DFT results

| formula | space group | case | method | remark | result | measured |
|---|---|---|---|---|---|---|
| LiHfAu | P4/nmm | - | r2SCAN | - | Vzz at the Li nucleus -0.01 ×10²¹ V/m²; Vzz at the Hf nucleus 10.7 ×10²¹ V/m²; electric field gradient asymmetry η at the hafnium nucleus 0.00; magnitude of e²qQ/h at the Hf site 869 MHz; Hf NQR frequency ν_NQR (highest line) 186 MHz | - |
| CuOF | C2/m | - | rVV10 | - | E_form -0.86 eV per atom | - |
| S4I2O15 | P1 | holes | r²SCAN + SOC | The holes are so heavy that they may hop rather than move in bands, which the calculation assumes | absolute Seebeck coefficient S(T = 600 K) at doping level N = 1e+18 cm⁻³ 713 uV/K; absolute Seebeck coefficient S(T = 600 K) at doping level N = 1e+19 cm⁻³ 515 uV/K; absolute Seebeck coefficient S(T = 600 K) at doping level N = 1e+20 cm⁻³ 317 uV/K; absolute Seebeck coefficient S(T = 600 K) at doping level N = 1e+21 cm⁻³ 118 uV/K | - |
| CaLaNi2Ge4 | Amm2 | - | r2SCAN | - | shear modulus μ 49.2 GPa; E 125 GPa; lateral contraction ratio ν 0.27; mass density 6.48 g/cc; B 91.5 GPa; universal anisotropy factor AU 0.19 | - |
| ScCo2NiB | P4/mmm | - | r2SCAN | - | absorptive part ε2 of the interband dielectric function averaged from 800 to 2500 nm 29 | - |
| LaIrIn3 | I4mm | - | LDA | - | DOS within ~0.2 eV of EF 0.565 states/eV per atom | - |
| MgNb2Rh3 | P4/mmm | - | r2SCAN | - | imaginary part of the interband dielectric function at 3 eV 18; imaginary part of the interband dielectric function at 5 eV 13 | - |
| Zr5Sn2C3 (0001) | R-3m | slab: large | RPBE | - | RPBE-calculated hydrogen adsorption energy ΔE_H* -1.206 eV | - |
| Tl5CeSe4 | C2/m | - | r²SCAN+rVV10 | - | Tl 6s electron count per atom (filled states) 1.7; mean energy of the filled thallium 6s states measured from the Fermi level -5.66 eV; Tl 6p electron count per atom (filled states) 1.1; Ce 5d electron count per atom (filled states) 1.8; Ce 4f electron count per atom (filled states) 1.2; mean energy of the filled cerium 4f states measured from the Fermi level -0.34 eV | - |
| LiMg2GaTe4 | I-42m | - | r²SCAN+rVV10 | - | bulk modulus K 34 GPa | - |
| CrAl6 | Cmcm | - | r2SCAN | - | bulk modulus K 92 GPa | - |
| Li2NpCl6 | P42/mnm | - | r2SCAN | - | E above hull 0.0 meV/atom; crystal binding energy relative to isolated atoms 3.83 eV per atom; mass density 3.52 g/cc; formation energy with SOC -2.131 eV per atom | - |
| La8Bi5Te | I-4 | - | r2SCAN | - | shear modulus μ 25 GPa; E 64 GPa | - |
| RuTa3S6 | P6322 | - | r2SCAN | - | E_form -1.14 eV per atom | - |
| SrCuScSe3 | Pnma | - | r²SCAN shifted to the HSE06 gap | - | refractive index for 589 nm light polarised parallel to the a-axis 2.77; refractive index n along [010] at λ = 589 nm 2.94; n (E ∥ c, λ = 589 nm) 3.17 | - |
| Nb16Sn5C12 | P-6m2 | - | r²SCAN+rVV10 | - | cell volume per atom 13.8 A^3/atom | - |
| ordered In4.5Ga0.5Bi | P4/mmm | - | r2SCAN | - | plasma frequency ωp 6.64 eV; √⟨v_F²⟩ 10.3 ×10⁵ m/s; figure of merit ρ0λ 12.4 ×10⁻¹⁶ Ω m²; minimum plasma frequency 6.43 eV; largest intraband plasma frequency 7.05 eV; product of bulk resistivity and mean free path (ρ0λ) along the optimal axis 11.8 ×10⁻¹⁶ Ω m² | - |
| Tl6PbBr8 | R-3 | - | r²SCAN+rVV10 | - | cell volume per atom 35.1 A^3/atom | - |
| Si3Ge2Sn | I-4m2 | -3.6% [001] uniaxial strain | PBEsol | - | lowest optical-branch frequency at the BZ center (negative for an imaginary mode) 58.79 1/cm; isotropic average of the lattice thermal conductivity tensor at 300 K 21.90 W/(m K); lattice contribution to the thermal conductivity normal to the c axis at 300 K 26.19 W/(m K); average κL at 300 K (isotopically pure) 23.82 W/(m K) | - |
| MgRuIn4 | I4/mcm | - | r2SCAN | - | DOS at EF 0.58 per eV per atom | - |
| IrPS | Pmn21 | - | r2SCAN | - | shear modulus μ 119 GPa; E 296 GPa | - |
| Pd2ZrSn | Fm-3m | - | HSE06+D3 | - | unit-cell parameter a 6.476 angstrom | a = 6.561 Å (cubic MnCu2Al-type full Heusler, 300 K, powder XRD) |
| defect chalcopyrite ZnAl2Se4 | - | temp. 600 K | r2SCAN | - | κL ∥ a (within one 100 nm grain) 2.5 W/(m K); intragrain lattice thermal conductivity along b for a grain size of 100 nm 2.5 W/(m K); intragranular κ_lat along the c axis (grain size 100 nm) 3.0 W/(m K) | - |
| SnGe3S4 | Pm | - | r²SCAN + SOC | - | valence-band spin splitting Δv 2 meV; magnitude of the conduction-band spin splitting 61 meV | - |
| Cs2LiScCl6 | R-3m | - | r²SCAN+rVV10 | - | cell volume per atom 26.9 A^3/atom | volume = 27.66 Å³/atom (diffraction) |
| Co16Ru47Hg | Cm | - | r2SCAN | - | shear modulus μ 150 GPa; E 382 GPa | - |
| TiTaCAs | P63mc | - | r2SCAN | - | color coordinate L* 74; a* 3; CIE b* 1; C* value in CIELAB color space 3 | - |
| CsNdO2 | R-3m | pressurized to 2 GPa | vdW-DF2 | - | lowest optical-branch frequency at the BZ center (negative for an imaginary mode) 50.02 1/cm | - |
| Y8MgS4 | I4/m | - | r²SCAN+rVV10 | - | color coordinate L* 71; a* 1; CIE b* 4; C* value in CIELAB color space 4 | - |
| CsCaBiO3 | P21/m | - | r²SCAN+rVV10 | - | O 2p electron count per atom (filled states) 5.2; mean energy of the filled oxygen 2p states measured from the valence band edge -1.99 eV | - |
| HfZr2Pt4Sb4 | I-42m | temp. 300 K | r2SCAN | - | median free path ℓ of the phonons that carry heat 100 nm; median speed of heat-carrying phonons 2.1 km s⁻¹; median τph (heat carriers) 35 ps | - |
| Zr4RuPd | Cmmm | - | r2SCAN | - | Zr–Ru nearest-neighbor distance 2.85 angstrom; Zr–Pd nearest-neighbor distance 2.86 angstrom | - |